Calculated properties

Rb2Pt3PuO12 in R-3m
functional: r2SCAN
net magnetization: 0.22 μ_B/atom

Pd6AgAu3 in P2_1/m, No. 11
functional: r2SCAN
plasma frequency: 3.61 eV
rms band velocity at the Fermi level: 3.22 ×10⁵ m/s
ρ·λ: 14.5 ×10⁻¹⁶ Ω m²
ωp,min: 3.13 eV
largest principal plasma frequency: 4.18 eV
electrical resistivity times electron mean free path (ρ·λ) for transport along the best axis: 10.4 ×10⁻¹⁶ Ω m²

Cu2As/SiGe(100) interface
functional: r²SCAN with HSE06 band edges
remark: this method failed its lab check
n-type SBH: 0.39 eV
p-type SBH: 0.65 eV

RbInUBr6 in P-31c, No. 163
functional: r²SCAN+U
electron density-of-states effective mass: 14 m_0
electron effective density of states (Nc) at 300 K: 1.3e+21 per cm³
energy offset of the next same-spin conduction band: 0.00 eV
energy separation to the opposite-spin conduction band minimum: 0.99 eV
hole eff. mass: 4.6 m_0
density of states effective mass of holes: 3.3 m_0

Tl2NpGeSe4 in P2/m, No. 10
functional: HSE06
calculated smallest direct gap: 1.24 eV

BaSO4 (barium sulfate) in I4_1/amd, No. 141
functional: LDA
volume: 15.4 Å³ per atom
observed: BaSO4 (Pnma): volume = 14.45 Å³/atom (diffraction)

InAlRuO6 in P-31c, No. 163, calculated at 300 K
functional: r2SCAN
remark: metallic, and in good metals electrons carry most of the heat; the lattice part leaves out scattering by electrons, so may be too high
a-axis κph within one 100 nm crystallite: 6.3 W/m-K
lattice thermal conductivity κL of an individual 100 nm crystallite along the b axis: 6.3 W/m-K
κL ∥ c (within one 100 nm grain): 5.2 W/m-K

ErCu2Si2 in I4/mmm
functional: PBEsol+SOC
density of electronic states g(E) within roughly 0.2 eV on either side of the Fermi level: 1.378 states/eV per atom
largest local magnetic moment (spin contribution): 2.397 μB
highest atom-resolved orbital moment mL in absolute value: 3.282 μB

NaInSnF6 in P312, No. 149
functional: mTASK
calculated Eg: 5.69 eV

Ca2MgAs2 in Cmc2_1, No. 36, C_As center, site at 0 0.18 0.75, multiplicity 4, Wyckoff letter a
functional: r²SCAN+rVV10 with HSE06 band edges
remark: further charges may be stable
acceptor ionization energy (0/−1): 0.53 eV
E_CBM - E(0/−1): 1.37 eV

Pb2Zn3S3Se2 in R3m, No. 160, same cell size and shape as Hg2Zn3S3Se2
functional: PBEsol
softest optical mode frequency at q = 0 (negative if unstable): -48.12 cm⁻¹

BaPtIn2Sn in I4mm
functional: r2SCAN
plasma frequency: 4.89 eV
rms band velocity at the Fermi level: 7.61 ×10⁵ m/s
ρ·λ: 16.1 ×10⁻¹⁶ Ω m²
ωp,min: 4.68 eV
largest principal plasma frequency: 4.99 eV
electrical resistivity times electron mean free path (ρ·λ) for transport along the best axis: 15.0 ×10⁻¹⁶ Ω m²

MgPtAuZn in F-43m
functional: r2SCAN
wavelength at the reflectance minimum: 500 nm
R_min at the reflectivity dip: 52 %

ScNiPdZn in F-43m, No. 216
functional: r2SCAN
Zn 3d orbital occupancy per atom: 10
band center ε_3d − EF of occupied Zn states: -7.23 eV

Nb3Cr5N4 in P4mm, No. 99, Fe_Cr center (site 2 of 5), 1 of 20 replaced
functional: r2SCAN
remark: doubtful
length of lattice vector a: 3.011 Å
lattice constant c: 14.64 Å
avg. dopant–NN distance: 2.056 Å
lattice volume change on a per-atom basis: -0.242 %

BaAg2PbSi in I4mm, No. 107
functional: LDA
volume: 23.4 Å³ per atom

Sc7Pt3 in P63mc
functional: r2SCAN
density of states at the Fermi energy: 1.22 per eV per atom

Hf2V3Fe in P6_3/mmc, No. 194
functional: r²SCAN + spin-orbit coupling
orbital moment μL of Fe for spins parallel to the c axis: 0.049 μB
orbital moment μL of Fe for spins parallel to the a axis: 0.030 μB

C11H16BNO4 in P2_1, No. 4
functional: r²SCAN+rVV10
O 2p orbital occupancy per atom: 4.8
occupied O 2p band center relative to the valence band maximum: -3.14 eV
N 2p orbital occupancy per atom: 3.6
occupied N 2p band center relative to the valence band maximum: -6.67 eV

Cd4ZnSe5 in R3m
functional: r²SCAN+rVV10 and r²SCAN
electron polaron coupling constant α: 0.373
conduction-band polaron binding energy: 9.8 meV
polaron mass for electrons: 0.10 m_0
Fröhlich polaron coupling constant for holes: 0.928
E_bind of the hole polaron: 25 meV
effective LO phonon energy ħω_LO: 26 meV

Sr2Pb2GdCu3O8 in P4/mmm
functional: r2SCAN
average on-site plus induced spin moment μs per Gd: 6.98 μB

CdTe (cadmium telluride), copper interstitial migration, zinc-blende, +1 charge state
functional: r2SCAN
remark: this method missed its lab check
E_mig for diffusion in three dimensions: 0.43 eV

YBi2O4Br in P4/mmm, No. 123
functional: r²SCAN + spin-orbit coupling
valence-band spin splitting: 0.00 meV
valence-band linear Rashba/Dresselhaus spin-splitting coefficient: 0.00 eV Å
spin splitting of the conduction band: 0.00 meV
conduction-band spin-splitting constant α: 0.00 eV Å

Sr2HoIrO6 in C2/m
functional: HSE06
remark: 4f levels left out
calculated smallest direct gap: 1.04 eV

ordered Ge0.125Si0.875 in P-43m, No. 215, Rh_i center
functional: the study of a defect in DD-RSH-CAM (with r²SCAN's lattice and size correction)
donor level below the CBM (DD-RSH-CAM): 0.68 eV
defect acceptor level above the VBM (DD-RSH-CAM): 0.65 eV
deepest defect level from the nearest band edge (DD-RSH-CAM): 0.30 eV

SbSCl (antimony sulfochloride) in Pnma, No. 62
functional: r²SCAN+rVV10
remark: has imaginary modes
largest imaginary phonon frequency: -23 cm⁻¹
maximum phonon wavenumber: 338 cm⁻¹
ωLO,max at Γ: 338 cm⁻¹

ordered CdSe0.25S0.75 in R3m, No. 160
functional: G₀W₀@r²SCAN
onset of fast impact ionization (II) by conduction electrons in one-shot GW: 8.12 eV
calculated G0W0 quasiparticle gap used in the ionisation rate calculation: 1.95 eV
G0W0 onset energy for rapid impact ionization by hot holes: 12.5 eV
hot-electron lifetime 15 eV above the conduction band edge (G0W0): 0.69 fs

non-crystalline Ge22Te25Se53 (at.%)
functional: r²SCAN+rVV10
remark: a learned potential made the glass; this method failed its lab check; its conductivities tend to be low
AF thermal conductivity at 300 K: 0.127 W/m-K
thermal diffusivity coefficient at 300 K: 0.104 mm²/s

SO3 (sulphur trioxide) in Ama2, No. 40
functional: r²SCAN + spin-orbit coupling
valence-band spin splitting: 1 meV
spin splitting of the conduction band: 0.00 meV

(-112) NaLuP2S6 surface in P-1, No. 2, terminated by S (out of 3 S) over S, 2 S (out of 3 S) and S, from the bulk band edges
functional: HSE06
VBM depth below vacuum: 6.81 eV

Lu2BiSbO6 in R3, No. 146, +0.5% equibiaxial strain in (0001)
functional: HSE06+BSE
index of refraction at 589 nm (excitons included): 2.377

Mg3Au2Zn in P4/mmm
functional: r2SCAN
shear modulus μ: 31.8 GPa
E-modulus: 84.0 GPa
Poisson's ratio σ: 0.32
theoretical density: 8.44 g/cm³
bulk modulus B: 78.2 GPa
universal anisotropy index A^U: 3.2